Europium
First ionisation energy: 547 kJ/mol

Gadolinium
First ionisation energy: 593 kJ/mol

Terbium
First ionisation energy: 566 kJ/mol

Dysprosium
First ionisation energy: 573 kJ/mol

Holmium
First ionisation energy: 581 kJ/mol

Erbium
First ionisation energy: 589 kJ/mol

Thulium
First ionisation energy: 597 kJ/mol

Ytterbium
First ionisation energy: 603 kJ/mol

Lutetium
First ionisation energy: 524 kJ/mol

Hafnium
First ionisation energy: 659 kJ/mol